First-principles data

At the r2SCAN+D4 level, SbTe2 in C2/m shows a cell volume per atom of 33.7 Å³ per atom. According to r2SCAN+rVV10, C14H16O8S in P2_1, monoclinic has an electron effective mass of 4.20 m_e. According to r2SCAN+rVV10, Sr3SnSe4 in Pmm2, orthorhombic (T = 300 K) has a median phonon mean free path for heat conduction of 11 nm, a median heat-carrier speed of 1.9 km/s and a median lifetime of the phonons responsible for heat conduction of 5.4 ps. According to DFT (r2SCAN), Bi4V2O11 in Cm (remark: signs depend on the cell's orientation) has a SHG coefficient d33 of 8.00 pm/V, a SHG coefficient d32 of 4.92 pm/V, a SHG coefficient d12 of -4.88 pm/V, a SHG coefficient d11 of -3.57 pm/V, a SHG coefficient d31 of -3.01 pm/V and a SHG coefficient d13 of 1.50 pm/V. At the r2SCAN+U+rVV10 level, Cs3Fe2Cl9 in P63/mmc shows an energy above the convex hull of 0.0 meV/atom and a crystallographic density Dx of 3.47 g/cm3. At the DFT (r2SCAN) level, zinc carbonate in Pnma, orthorhombic shows a phonon contribution to the Helmholtz free energy (T = 50 K) of 102 meV/atom, a phonon contribution to the Helmholtz free energy (T = 100 K) of 101 meV/atom, a phonon contribution to the Helmholtz free energy (T = 200 K) of 93 meV/atom, a phonon contribution to the Helmholtz free energy (T = 298 K) of 79 meV/atom, a phonon contribution to the Helmholtz free energy (T = 600 K) of 5 meV/atom and a phonon contribution to the Helmholtz free energy (T = 1000 K) of -143 meV/atom. At the DFT-LDA level, aluminum antimonide in P6_3/mmc, hexagonal ((0001)-plane biaxial strain: +1%) (remark: doubtful) shows an elastic strain energy of 0.480 meV/atom. At the r2SCAN+rVV10 level, MgAgBi in R3m, rhombohedral shows an average Bader volume of Mg of 6.9 Å3, an average Bader volume of Ag of 26.7 Å3 and an average Bader volume of Bi of 39.4 Å3. At the r2SCAN+rVV10 level, KErS2 in R-3m shows a cell volume per atom of 24.9 Å³ per atom. As measured, it has a volume of 25.17 Å³/atom (296 K, diffraction). At the hybrid DFT (HSE06) level, SnH6S2Cl6 in P321, trigonal shows a computed smallest direct gap of 4.23 eV. At the HSE06+SOC level, conduction-band electrons in orthorhombic palladium disulfide shows a thermopower S with 1e+18 carriers/cm³ at 300 K of -554 uV/K, a thermopower S with 1e+19 carriers/cm³ at 300 K of -358 uV/K, a thermopower S with 1e+20 carriers/cm³ at 300 K of -173 uV/K and a thermopower S with 1e+21 carriers/cm³ at 300 K of -66 uV/K. At the DFT (r2SCAN) level, ZrNb4S8 in P6_3/mmc, hexagonal shows a shortest Nb–S distance of 2.46 Å and a shortest Zr–S distance of 2.56 Å. According to HSE06+SOC, p-type conduction in perovskite strontium stannate in Pnma, orthorhombic has a thermopower S with 1e+18 carriers/cm³ at 300 K of 674 uV/K, a thermopower S with 1e+19 carriers/cm³ at 300 K of 476 uV/K, a thermopower S with 1e+20 carriers/cm³ at 300 K of 283 uV/K and a thermopower S with 1e+21 carriers/cm³ at 300 K of 120 uV/K. At the BEEF-vdW level, Pt5AgSi in P4/mmm, tetragonal (compare: mixture) shows a BEEF-vdW formation energy of -0.277 eV per atom, a BEEF-vdW ensemble standard deviation of the formation energy of 0.035 eV per atom, a spread of ΔE = E − E(competing-phase mixture) of 22 meV/atom and a proportion of ensemble members predicting it to be more stable than the competing-phase mixture of 5 %. According to DFT (r2SCAN), Ti4AuGeC2 in P-6m2, hexagonal has an elastic tensor component C11 of 296 GPa, an elastic tensor component C12 of 112 GPa, an elastic tensor component C13 of 97.0 GPa, an elastic tensor component C33 of 320 GPa and an elastic tensor component C44 of 72.7 GPa. According to hybrid DFT (HSE06), a Nb substitutional on Hf in a-Hf33.33O66.67 (mean across sites) (remark: this method failed its lab check; a learned potential made the glass) has an effective correlation energy U for charge state 0 of 0.80 eV. At the r2SCAN+rVV10 with HSE06 band edges level, the monoclinic HfZrO4(001) [ferroelectric hafnia (100)]/monoclinic LuNbO4(010) heterojunction shows a valence-band offset (HfZrO4 minus LuNbO4) of 0.16 eV and a conduction-band offset (HfZrO4 minus LuNbO4) of 0.68 eV. At the r2SCAN+rVV10 level, BaHf4S8 in R-3m, rhombohedral shows an E_form of -1.93 eV per atom. At the r2SCAN+U level, NaUO3 in Pnma shows a shortest U–O distance of 2.15 Å and a shortest Na–O distance of 2.38 Å. At the r2SCAN+U+rVV10 level, CrGe2F6 in C2/c, monoclinic (remark: elastically unstable) shows an elastic tensor component C11 of 46.5 GPa, an elastic tensor component C12 of 0.3 GPa, an elastic tensor component C13 of -0.1 GPa, an elastic tensor component C22 of 17.9 GPa, an elastic tensor component C23 of 6.2 GPa and an elastic tensor component C33 of 19.1 GPa. At the DFT (r2SCAN) level, a Zr substitutional on Y in cubic yttria in Ia-3, cubic shows a donor level (0/+) above Ev of 4.32 eV and an acceptor level (-/0) above Ev of 4.61 eV. At the DFT (r2SCAN) level, TiIrPdAl in I-4m2, tetragonal shows an average net Bader charge per Ti atom of 1.53 e, an average net Bader charge per Ir atom of -2.27 e, an average net Bader charge per Pd atom of -1.09 e and an average net Bader charge per Al atom of 1.83 e. At the DFT (r2SCAN) level, Cd2GeP4 in Pnma, orthorhombic shows an electron m* (∥ b) of 0.27 m_e, an electron mass parallel to the a-axis of 0.39 m_e and a me* along c of 0.91 m_e. According to DFT (r2SCAN), TiMoC2 in R3m has a Ti root mean square displacement (1D RMSD) at 0 K of 0.035 Å, a Mo root mean square displacement (1D RMSD) at 0 K of 0.027 Å and a C root mean square displacement (1D RMSD) at 0 K of 0.049 Å. According to DFT (r2SCAN), rubidium aluminate in Fd-3m, cubic has a pressure derivative of the band gap of 55.7 meV/GPa, a computed ∂Eg/∂(ln V) of -5.62 eV, a computed slope of the minimum direct gap vs. ln(V/V0) of -5.63 eV and a bulk modulus (K) of 101 GPa. At the r2SCAN+SOC level, B1 silver bromide (remark: The undoped crystal's own electrons and holes change the coefficient by 10 μV/K or more up to 10¹⁸ per cm³ at 900 K, and the second set's often at heavier doping and lower temperature too. Those values hang on the gap, and on giving electrons and holes the same relaxation time. r2SCAN usually makes a gap too narrow. HSE06 gives these bands a gap of 1.92 eV) shows an intrinsic carrier density at 900 K of 4.3e+16 cm^-3. According to r2SCAN with HSE06 band edges, Cd on Ag's site in Ag2PO3F in C2/c (site 4a at 0 0 0, in the growth that favours it most) (remark: further charges may be stable) has a formation energy E_f of the defect with charge 0 for a Fermi level at the top of the valence band of 1.95 eV. According to DFT (r2SCAN), bismuth tantalate in Pnc2, orthorhombic has an E_form of -2.36 eV per atom. According to hybrid DFT (HSE06), the V 2p3/2 photoelectron line of zircon-type lutetium orthovanadate in I4_1/amd, tetragonal has a core-electron binding energy (CEBE) measured from the VB top of 513.98 eV. According to DFT (r2SCAN), the Mg_Nd + Nd_Mg antisite pair in NdMg2Pd9 in P4/mmm, tetragonal (charge: 0) has an energy cost of swapping two nearby atoms of -0.15 eV. According to r2SCAN+rVV10, calcium borohydride diammoniate in Pbcn, orthorhombic has a Ca a-axis RMS displacement at 298 K of 0.128 Å, an rms displacement of Ca along the b axis at 298 K of 0.132 Å, a u_rms of Ca along c at 298 K of 0.131 Å, a B a-axis RMS displacement at 298 K of 0.148 Å, an rms displacement of B along the b axis at 298 K of 0.142 Å and a u_rms of B along c at 298 K of 0.154 Å. According to r2SCAN+rVV10, Cs2RbInO3 in C2/m, monoclinic has a number of electrons in occupied 5p states per Cs atom of 5.9, a normalized first moment of the occupied Cs 5p projected density of states about the VBM of -7.65 eV, a number of electrons in occupied 4p states per Rb atom of 5.9, a normalized first moment of the occupied Rb 4p projected density of states about the VBM of -10.36 eV, a number of electrons in occupied 5s states per In atom of 0.7 and a normalized first moment of the occupied In 5s projected density of states about the VBM of -4.31 eV.